First-principles data

crystal & space group & case & measured & method & calculated band gap [eV] \\
\hline
KLiTe & P4/nmm & - & - & G0W0 with spin-orbit coupling & 3.98 \\
Rb3YCl6 & P42/m & - & - & G0W0 with spin-orbit coupling & 8.48 \\
sodium iron fluoride NaFe$_2$F$_6$ & P2 & - & - & r²SCAN+U & 0.76 \\
HfZr2I6 & C2/m & - & - & HSE06 hybrid DFT & 0.63 \\
ThFeAsN & P4/nmm & - & - & HSE06 hybrid DFT & 1.02 \\
rock-salt ScAs & Fm-3m & at 2 GPa & ScAs (Fm-3m) at ambient pressure: band gap 0 eV (metallic, no gap) & r2SCAN meta-GGA & 0.00 \\
hexagonal CdTe & - & - & CdTe (P63mc): band gap 1.47 eV (film, UV-Vis absorption) & r2SCAN meta-GGA & 1.20 \\
thorium nickel antimonide Th$_3$Ni$_3$Sb$_4$ & I-43d & - & - & HSE06 hybrid DFT & 1.02 \\